A Sn vacancy in Cu₂CdSnSe₂S₂ in Fmm2, no. 42 was studied in r2SCAN with HSE06 band edges, where its transition level above valence band (+2/+1) equals 0.29 eV, its transition level below conduction band (+2/+1) equals 0.57 eV, its transition level above valence band (+1/0) equals 0.65 eV and its transition level below conduction band (+1/0) equals 0.21 eV.

A Tl vacancy in TlHCO₂ in Pnna, no. 52 (in equilibrium with the phases into which the crystal would decompose) was studied in r2SCAN with HSE06 band edges, where its formation energy with Fermi level at valence band top (charge +1) equals -0.63 eV and its formation energy with Fermi level at valence band top (charge -1) equals 2.90 eV.

The (101) surface of ZrP2S6 in P42/m (ending in 2 S over S) was studied in r2SCAN, where its outer atoms move out from slab middle (S) equals -0.16 Å.

SrLaMnSbO6 in Pc was studied in r2SCAN+U, where its elastic constant (C44) equals 80.3 GPa, its elastic constant (C55) equals 71.7 GPa, its elastic constant (C66) equals 56.3 GPa, its elastic constant (C15) equals 2.3 GPa, its elastic constant (C25) equals -4.4 GPa and its elastic constant (C35) equals 4.3 GPa.

Within r2SCAN+rVV10, K₃Ac₂NpSe₆ in C2/m, no. 12 is found to have an electron density of states mass of 1.5 m_e, an effective density of conduction states at 300 K of 4.5e+19 per cm³, a distance to the next conduction band of its spin of 0.07 eV, a hole mass of 11 m_e, a hole density of states mass of 8.5 m_e and an effective density of valence states at 300 K of 6.2e+20 per cm³.

BaCaMgSbAs in Cmc2₁, no. 36 was studied in r2SCAN and r2SCAN+rVV10 (remark: signs depend on the cell's orientation), where its ions' part of the Pockels coefficient (r33) equals 1.38 pm/V, its ions' part of the Pockels coefficient (r51) equals 0.10 pm/V, its ions' part of the Pockels coefficient (r13) equals -0.12 pm/V, its ions' part of the Pockels coefficient (r42) equals -0.45 pm/V and its ions' part of the Pockels coefficient (r23) equals -0.25 pm/V.

KTlRuBr₆ in P-31c, no. 163 was studied in r2SCAN+rVV10, where its field gradient Vzz (K) equals -0.70 ×10²¹ V/m², its field gradient's asymmetry (K) equals 0.00, its quadrupole coupling size (K) equals 1.01 MHz, its highest NQR line (K) equals 0.507 MHz, its field gradient Vzz (Tl) equals 9.88 ×10²¹ V/m² and its field gradient's asymmetry (Tl) equals 0.00.

glassy (Ti₀.₅₁Si₀.₄₉)O₂ was studied in r2SCAN (remark: a learned potential made the glass), where its static dielectric constant equals 9.43.

Within r2SCAN, ScPt₉Sb₂ in P4/mmm, no. 123 is found to have a unscreened plasma energy of free electrons of 2.29 eV, a least unscreened plasma energy over polarisations of 1.80 eV, a lowest plasmon of 22.89 eV, a sunlight absorbed by an opaque piece of 44 %, a daylight through a 10 nm film of 12 % and a width of hyperbolic range of 0.00 eV.

Within r2SCAN+rVV10, Bi₂Se₃ in P2₁/m, no. 11 is found to have a volume of 31 Å³/atom. As measured, Bi2Se3 (R-3m) has a volume of 28.38 Å³/atom (diffraction).

Within r2SCAN+rVV10, Ba₃Sn₂As₄ in C2/c, no. 15 is found to have a field gradient Vzz (Sn) of -9.90 ×10²¹ V/m² and a field gradient's asymmetry (Sn) of 0.52.

SrCu2 in P6/mmm was studied in r2SCAN, where its field gradient Vzz (Sr) equals -3.30 ×10²¹ V/m², its field gradient's asymmetry (Sr) equals 0.00, its quadrupole coupling size (Sr) equals 24.4 MHz, its highest NQR line (Sr) equals 4.06 MHz, its field gradient Vzz (Cu) equals 4.19 ×10²¹ V/m² and its field gradient's asymmetry (Cu) equals 0.00.

TaPt₃Zn₂ in P4/mmm, no. 123 was studied in r2SCAN, where its nearest neighbours (Pt–Zn) equals 2.65 Å and its nearest neighbours (Ta–Pt) equals 2.81 Å.

VP₂O₇ in C2/c, no. 15 was studied in r2SCAN+U shifted to the HSE06 gap, where its refractive index at 589 nm (nearly perpendicular to the bc plane) equals 1.65, its refractive index at 589 nm (at 5° from c) equals 1.67 and its refractive index at 589 nm (along b) equals 1.84.

BFCl₂ in Cmcm, no. 63 was studied in HSE06+D3, where its calculated smallest direct gap equals 7.084 eV.

Within r2SCAN+U, Rb2Co2PaO6 in Cm is found to have a net moment of 0.1 μB/atom.

Sr2GaRuO6 in C2/m was studied in r2SCAN, where its energy above hull equals 0.0 meV/atom, its cohesive energy equals 5.27 eV/atom and its density equals 6.18 g/cm³.

Within r2SCAN, SrCaPd₂Ga₄ in Amm2, no. 38 (remark: metallic, and in good metals electrons carry most of the heat) is found to have a bulk over shear modulus of 2.31, a longitudinal sound speed of 3.71 km/s, a transverse sound speed of 1.94 km/s, a mean sound speed of 2.17 km/s, a Debye temperature of 236 K and a minimum lattice thermal conductivity of 0.56 W/(m K).

Within r2SCAN, La₂NiN₂ in I4/mmm, no. 139 is found to have an elastic constant (C11) of 201 GPa, an elastic constant (C12) of 75.3 GPa, an elastic constant (C13) of 65.5 GPa, an elastic constant (C33) of 253 GPa, an elastic constant (C44) of 35.3 GPa and an elastic constant (C66) of 69.6 GPa.

FeGeO₃ in Cmcm, no. 63 was studied in HSE06, where its largest spin moment on one atom equals 3.687 μB.

WMoRh₂ in P4/mmm, no. 123 was studied in HSE06, where its density of states within about 0.2 eV of the Fermi level equals 0.394 states/eV per atom, its mean Fermi velocity equals 8.584 10⁵ m/s, its shear modulus (Hill average) equals 175.0 GPa, its Young's modulus (Hill average) equals 443.6 GPa, its elastic constant C11 equals 662.7 GPa and its elastic constant C12 equals 93.77 GPa.

Within r2SCAN, Ca8Mg2In in Imm2 is found to have a states at the Fermi level per eV per atom of its element (Ca 3d) of 0.75, a states at the Fermi level per eV per atom of its element (In 5s) of 0.008 and a states at the Fermi level per eV per atom of its element (In 5p) of 0.74.

Within PBEsol+DMFT, Hf₂Ti₄CN₅ in P3m1, no. 156 is found to have a largest lasting moment of a d shell in the paramagnet of 0.108 μB, a largest instantaneous moment of a d shell of 1.443 μB and a mass enhancement of the quasiparticles of 1.146.

Within r2SCAN, a Hf₂ZnN(11-20) slab in R-3m, no. 166 (9.6 Å film) is found to have a density of states within about 0.2 eV of the Fermi level of 0.453 states/eV per atom.